r2SCAN gives SiGe<sub>2</sub> (P-3m1, #164) a cell volume per atom of 21.8 Å3/atom.

r2SCAN gives WTiN<sub>3</sub> (R32, #155) a cell volume per atom of 10.7 Å3/atom.

r2SCAN predicts that Ba7Pt(BO3)6 (R-3) has a cell volume per atom of 14.7 Å3/atom.

r2SCAN predicts that Al<sub>2</sub>Pd<sub>4</sub>Mg<sub>3</sub> (P-3m1, #164) has a cell volume per atom of 15.4 Å3/atom.

r2SCAN gives Cs2YbCl4 (I4/mmm) (at 3 GPa) a cell volume per atom of 32.0 Å3/atom.

r2SCAN+U predicts that Fe<sub>13</sub>O<sub>15</sub> (P-1, #2) has a cell volume per atom of 10.6 Å3/atom.

PBEsol predicts that V<sub>4</sub>GeSiN<sub>2</sub> (P-6m2, #187) has a cell volume per atom of 11.1 Å3/atom.

OFR2 predicts that tetragonal PdO (P4<sub>2</sub>/mmc, #131) (+2% uniaxial strain along [001]) has a cell volume per atom of 12.4 Å3/atom. As measured, unstrained PdO (P42/mmc) has a volume of 12.23 Å³/atom (diffraction).